Simulation summary

Experiment gives PtBi2 (Pa-3) a volume of 25.09 Å³/atom (diffraction).
Task: estimate the DFT-PBEsol result for cubic platinum dibismuthide (space group Fm-3m).
Answer: cell volume per atom 25.8 A^3/atom

Q: What does HSE06@PBE give for monoclinic ordered Sn₀.₅Si₀.₅O₂ (space group P2₁) (ε_biax = -0.5% in the (010) plane)?
A: The calculated band gap is 4.23 eV.

Q: What does DFT-r2SCAN give for orthorhombic SnNb₂ (space group Pnma)?
A: The E_form is -0.19 eV per atom.

Q: What does DFT-PBEsol give for tetragonal Ga₃NP₂ (space group I-4m2) (+1.5% biaxial strain in (001), no Poisson relaxation)?
A: The average nearest-neighbor distance ⟨dNN⟩ is 2.207 angstrom, the shortest center-to-vertex distance in the N coordination polyhedron is 2.090 angstrom and the longest N–X distance (X = first-shell neighbor) is 2.090 angstrom.